Calculated properties

formula  space group  case  theory  remark  result  measured
CaV4O10  Pm  Zr replacing vanadium (Zr(V)) (site 1 of 4), 1 in 8  hybrid DFT (HSE06)  doubtful: the result may have an error that comes from the set-up or the analysis  spin polarization near EF -49.92 %; M_tot per cell 1 Bohr magnetons  -
CoCu(11-20) surface  R-3m  5.0 Å film  hybrid DFT (HSE06)  doubtful  spin polarization near EF 13.20 %  -
V5S8  C2/m  -  DFT (r2SCAN)  -  spin polarization near EF 69.69 %; largest local magnetic moment (spin contribution) 1.929 Bohr magnetons  ordered moment 1.5 μB (for V, neutron diffraction)
NaVS2  R3m  +2% uniaxial strain along [11-20], other dimensions held  DFT (r2SCAN)  not the ground state  spin polarization near EF 100 %  -
CoPd5(100) surface  Cmmm  7.6 Å film  DFT-LDA  doubtful  spin polarization near EF -51.84 %  -